compound, symmetry, system, functional, remark, result, observed
Li2AgBiF6, "R3, #146", -, r²SCAN, -, energy above hull 27 meV/atom; cohesive energy 3.88 eV/atom; density 6.24 g/cm³; formation energy with spin-orbit coupling -2.465 eV/atom, -
CuPuF5, "C2/c, #15", -, r²SCAN, -, magnetisation 0.42 T; spin polarisation at Fermi level 100 %, -
Ba8Al10O5(BO3)12, P-1, interstitial O, r2SCAN with HSE06 band edges, -, zero phonon line (hole capture at charge -2) 3.27 eV; relaxation energy (hole capture at charge -2) 1.32 eV; mean phonon energy (hole capture at charge -2) 50 meV; lower bound on the Huang Rhys factor (hole capture at charge -2) 26.3; classical barrier to nonradiative capture (hole capture at charge -2) 0.72 eV; emission peak if radiative (hole capture at charge -2) 1.95 eV, -
cadmium sulfide (CdS), "Pm-3n, #223", -, r2SCAN + SOC, -, r2SCAN gap with the coupling 1.76 eV, CdS (P63mc): band gap 2.58 eV (at 1.3 K)
MgSnTeO6, "P321, #150", T = 600 K, r²SCAN, -, frequency below which heat is carried in 100 nm grains (50%) 74 cm-1; frequency below which heat is carried in 100 nm grains (90%) 171 cm-1, -
(001) AgInGa4Te8 surface, "C2, #5", "terminated by Te over Ga, Te and Te, from the bulk band edges", r2SCAN+rVV10, -, surface electron affinity 4.5 eV, -
"ZrC (100) covered by Cu (111), coincidence cell 2", -, -, r2SCAN+rVV10, -, work of separation 2.38 J/m²; shortest distance across 2.05 Å; contact potential 0.791 eV, -
Zn2Ga5Al4, "P-1, #2", -, r²SCAN, -, states at the Fermi level per eV per atom of its element (Zn 3d) 0.013; states at the Fermi level per eV per atom of its element (Ga 4s) 0.13; states at the Fermi level per eV per atom of its element (Ga 4p) 0.24; states at the Fermi level per eV per atom of its element (Al 3p) 0.23, -
(103) Sr2Sb surface, "I4/mmm, #139", terminated by a half-occupied layer of Sr over Sr and Sb, r2SCAN+rVV10, -, surface energy 0.7 J/m², -
LaNiO2, P4/mmm, "-2.4% biaxial strain in the (001) plane, other dimensions held", HSE06, doubtful, lowest optical phonon at the zone centre (negative if imaginary) -201.5 cm⁻¹, -
PdSnSe3, "C2/m, #12", T = 300 K, r2SCAN+rVV10, -, median speed (heat carriers along the best direction) 2.0 km/s; median lifetime (heat carriers along the best direction) 13 ps, -
Zr4Ga3Ge, "Pmm2, #25", -, r²SCAN, -, interband ε2 (3 eV) 13; interband ε2 (5 eV) 11, -